Calculated properties

Compound; Space group; System; Functional; Remark; Result; expt.
Y2Zn2Al3; Cmcm; -; r2SCAN; -; formation enthalpy -0.46 eV/atom; -
GeSiSe3; #162; temperature: 300 K; r²SCAN+rVV10; -; "cubic force at classical thermal amplitudes (% of harmonic) 18; 4ph percentage of the scattering rate of heat-carrying modes 8; off-diagonal contribution to lattice thermal conductivity in percent 6"; -
Sc5Si3 on AlP(110); -; -; r2SCAN; -; interfacial energy γ 0.20 J m-2; -
MoTe2O7; P21/c; -; HSE06; -; calculated band-gap energy 4.04 eV; -
Y2Pd2Pt4P; #139; -; r2SCAN; -; electronic density of states N(EF) with SO coupling 0.44 per eV per atom; -
SrCrP2O7; #14; -; r²SCAN+U; -; total magnetic moment per atom 0.00 μB per atom; -
Sc6Co2Si; #71; -; r2SCAN; -; total magnetic moment per atom 0.00 μB per atom; -
Y2ScNi2Bi5; #156; -; r²SCAN+rVV10; the magnetic order is undecided; total magnetic moment per atom 0.01 μB per atom; -
zinc-blende ZnSe; -; -; HSE06; -; "clamped-ion dielectric permittivity ε(∞) 6.03; optical refractive index 2.46; linear birefringence 0.000; below-gap reflectance 0.177; electronic part of the polarisability (αel) 6.80 Å³ per formula unit"; electronic permittivity 5.9, refractive index 2.41 (at 10600 nm)
NaIn2AlF6; #225; -; r²SCAN shifted to the HSE06 gap; -; "n∞ 1.81; clamped-ion dielectric permittivity ε(∞) 3.29; refractive index at 589 nm 1.87; νd 18; optical absorption edge at 1 μm⁻¹ (direct transitions only) 4.26 eV; calculated optical absorption onset relative to Eg 0.12 eV"; -
rock-salt calcium monoselenide; #225; -; GW (G0W0@r²SCAN); -; calculated band-gap energy 4.00 eV; band gap 3.85 eV (NaCl type, single crystal, 2 K, indirect, X conduction band to Γ valence band)
TlTaF8; #38; -; SCAN; -; median optical excitation energy 9.421 eV; -
K4Ca4AsP3; #2; -; PBEsol; -; formation enthalpy -0.81 eV/atom; -
MgGe3Te4; R3m; temperature: 600, bands: hse06, carriers: holes, doping: 19; strained cells' stresses (r²SCAN+rVV10); -; input longitudinal modulus for the AMSET calculation 80 GPa; -
LiSiBO4; #82; temperature: 300 K; r2SCAN; -; "50% thermal conductivity accumulation frequency 134 cm⁻¹; 90% thermal conductivity accumulation frequency 265 cm⁻¹"; -
MgIn4GeSe8; #160; -; HSE06; -; calculated electronic band gap Eg with SOC included 0.00 eV; -
Sc2Pd3Si2; Pbam; -; r2SCAN; -; "reflectance at a wavelength of 450 nm 46 %; reflectance at a wavelength of 550 nm 49 %; reflectance at a wavelength of 633 nm 52 %; reflectance at a wavelength of 650 nm 53 %"; -
Ba5I2O12; #62; -; r2SCAN; -; formation enthalpy -2.07 eV/atom; Ba5I2O12 (phase not stated): formation enthalpy -944.7 kcal/mol (298 K)
MgMn2AuN; #123; -; r²SCAN + spin-orbit coupling; -; orbital moment of Mn for a-axis magnetisation -0.007 μ_B; -
Ba2ZnTeO6; #166; Ba vacancy, Wyckoff position 6c at (0, 0, 0.28), growth conditions giving the defect its lowest formation energy; r²SCAN with HSE06 band edges; The perfect crystal gains by a distortion that a defect or a carrier set off in another calculation, so it is probably unstable at 0 K, and these numbers are for the undistorted form; "defect formation energy of the +2 charge state for EF at the valence band edge 3.71 eV; defect formation energy of the +1 charge state for EF at the valence band edge 3.28 eV; defect formation energy of the -1 charge state for EF at the valence band edge 4.46 eV; defect formation energy of the -2 charge state for EF at the valence band edge 5.47 eV"; -
Zr2Ir6B; #123; -; r2SCAN; -; formation enthalpy -0.79 eV/atom; -
MgZrN2; I41/amd; interstitial N; r²SCAN with HSE06 band edges; further charges may be stable; "charge-state transition level (0/−) referenced to the VBM 1.23 eV; charge-state transition level (0/−) under the CBM 0.36 eV"; -
Sr2Zn3InGa4; #115; -; r2SCAN; -; "absorption cross section per unit volume of a small sphere in water from 400 to 700 nm 13 μm²/μm³; absorption cross section per unit volume of a small sphere in water from 700 to 1350 nm 6.8 μm²/μm³"; -
Hg(ClO3)(OH); Pbcm; -; r2SCAN; -; r2SCAN gap without SOC 3.25 eV; -